Task: estimate the DFT (r2SCAN) result for ordered AlSb0.125As0.875 (space group F-43m, No. 216).
Answer: shear elastic modulus 43 GPa and Young's modulus E 107 GPa

Q: What does DFT (r2SCAN) give for Ga3CuCa4 (space group Pmm2, No. 25)?
A: The Drude plasma frequency is 3.63 eV, the √⟨v_F²⟩ is 4.82 ×10⁵ m/s, the ρ·λ is 19.5 ×10⁻¹⁶ Ω m², the ω_p,min is 1.30 eV, the maximum plasma frequency is 4.82 eV and the figure of merit ρλ along the optimal transport axis is 12.1 ×10⁻¹⁶ Ω m².

Task: estimate the r²SCAN+rVV10 result for cubic TiPtGe(110)/monoclinic ZrS3(001).
Answer: interfacial work of separation 1.52 J m-2, shortest film–substrate distance 2.28 angstrom and interfacial dipole energy -0.40 eV

Q: What does HSE06+D3 give for Sn25In2S51 (space group P3, No. 143) (remark: the magnetic order is undecided)?
A: The maximum on-site magnetic moment is 0.11 μ_B and the μ_0M_s is 0.01 T.

Task: estimate the r²SCAN+rVV10 result for ZnBaCl4 (space group Pbcn, No. 60).
Answer: C11 46.5 GPa, C12 26.4 GPa, C13 23.5 GPa, C22 51.5 GPa, C23 19.3 GPa and C33 33.1 GPa

Q: What does DFT (r2SCAN) give for In2Pd4Ba3 (space group C2/m, No. 12)?
A: The C46 is 2.8 GPa.

Task: estimate the AM05+SOC result for FePS (space group P21/c, No. 14).
Answer: calculated energy band gap 0.51 eV
In the lab, FePS (P21/c) shows a band gap of 0.25 eV (arsenopyrite type, ceramic, thermal gap, from resistivity above 500 K, resistivity vs temperature).

Q: What does r²SCAN with HSE06 band edges give for a germanium vacancy (V_Ge) in ZnGeAsP (space group Cc, No. 9)?
A: The zero-phonon line (ZPL) for hole capture at q = -2 is 1.17 eV, the relaxation energy E_rel (hole capture, initial charge -2) is 0.40 eV, the photoluminescence peak energy for radiative recombination of a valence-band hole with the defect in charge state -2 is 0.77 eV and the spectral width of the emission at room temperature (h⁺ capture, initial q = -2) is 0.35 eV.

Task: estimate the r²SCAN with HSE06 band edges result for lithium at an interstitial site (Li_i) in hexagonal GeO2 (in the growth that favours it most) (remark: further charges may be stable).
Answer: defect formation energy with E_F halfway between the VBM and CBM -0.70 eV

Task: estimate the DFT (r2SCAN) result for LiO3 (space group Imm2, No. 44).
Answer: mean atomic volume 9.2 Å^3/atom
Measurements on LiO3 (Imm2) find a volume of 9.78 Å³/atom (diffraction).

Q: What does vdW-DF-cx give for ZnCN2 (space group R-3m, No. 166) (remark: without LO-TO splitting)?
A: The maximum zone-center phonon frequency (no LO-TO splitting) is 2043 cm-1.

Q: What does DFT (r2SCAN) give for Au2AlBO4 (space group I-4) (on the lattice of Ag2AlBO4)?
A: The ⟨d_NN⟩ is 1.749 angstrom and the average Au-site bond length (4 nearest neighbors) is 2.437 angstrom.

Task: estimate the r²SCAN+rVV10 result for WNb3Te7Se (space group R3m, No. 160).
Answer: E_form -0.46 eV per atom

Q: What does r²SCAN+rVV10 give for InNa3Rb2I6 (space group C2/m, No. 12)?
A: The average Rb Bader charge is 0.81 e, the average Na Bader charge is 0.87 e, the average In Bader charge is 0.63 e and the average I Bader charge is -0.81 e.

Task: estimate the DFT (r2SCAN) result for the (0001) facet of Sc5Te3 (space group P63/mcm, No. 193) (a half-occupied layer of Sc termination above Sc3Te3).
Answer: outward relaxation of surface Sc atoms relative to the slab center -0.04 angstrom

Q: What does DFT (PBEsol) give for ordered In0.5Al0.5Se (space group I4/mcm, No. 140)?
A: The density of electronic states g(E) within roughly 0.4 eV on either side of the Fermi level is 0.119 states/eV per atom, the G_VRH is 23.79 GPa, the VRH Young's modulus is 58.12 GPa, the elastic constant C11 is 64.35 GPa, the elastic constant C12 is 23.18 GPa and the elastic constant C13 is 11.93 GPa.